{"formula": "Y-Pb compound Y5Pb3", "sg": "P63/mcm", "xc": "DFT-r2SCAN", "states at the Fermi level [per eV per atom]": 0.50}
{"formula": "Bi2OTe2", "sg": "P4/nmm", "xc": "r2SCAN+rVV10", "energy of formation [eV per atom]": -0.54}
{"formula": "C16H15NO2", "sg": "P-1", "xc": "r2SCAN+rVV10", "energy above hull [meV/atom]": 187, "cohesive energy [eV/atom]": 5.09, "density [g/cm³]": 1.34}
{"formula": "Sr3Ni2O6 (strontium nickel oxide)", "sg": "R-3c", "xc": "r2SCAN+U", "isochoric specific heat at 298 K [J/(g K)]": 0.468}
{"formula": "Ba2ScAs2 (barium scandium arsenide)", "sg": "Ibam", "xc": "r2SCAN+rVV10", "energy of formation [eV per atom]": -1.32}
{"formula": "Fe-Rh-Pt compound Fe2RhPt5", "sg": "Pbam", "xc": "DFT-r2SCAN", "states at Fermi level with spin-orbit coupling [per eV per atom]": 0.62, "cohesive energy with spin-orbit coupling [eV/atom]": 5.29}
{"formula": "Fr2Cr3Se6 (francium chromium selenide)", "sg": "C2/m", "xc": "r2SCAN+rVV10", "states at Fermi level with spin-orbit coupling [per eV per atom]": 0.32}
{"formula": "PrOBr (praseodymium oxybromide)", "sg": "P4/nmm", "case": "T/K = 300", "xc": "r2SCAN+rVV10", "lattice thermal conductivity (a) [W/(m K)]": 7.8, "lattice thermal conductivity (b) [W/(m K)]": 7.8, "lattice thermal conductivity (c) [W/(m K)]": 2.1}
{"formula": "Ba3Lu4O9 (barium lutetium oxide)", "sg": "R3", "case": "O(1s) photoemission peak", "xc": "DFT-HSE06", "binding energy from the valence band top [eV]": 526.11}
{"formula": "VRuRh5Ir", "sg": "Immm", "xc": "r2SCAN, for the best-conducting or the mean polarisation", "energy of the lowest plasmon for the best-conducting or the mean polarisation [eV]": 9.41}
{"formula": "Sr-Ag-In compound Sr2Ag4In5", "sg": "Fmmm", "xc": "DFT-r2SCAN", "computed band gap [eV]": 0.00}
{"formula": "Rb2Cu2TiS4", "sg": "P42/mcm", "case": "on the r2SCAN structure", "xc": "r2SCAN with independent particles and HSE06's gap, where absorption reaches 1 per μm", "remark": "by direct transitions alone, 0.44 eV above the indirect gap", "computed optical gap [eV]": 3.07, "lab value": "band gap = 2.19 eV (optical absorption)"}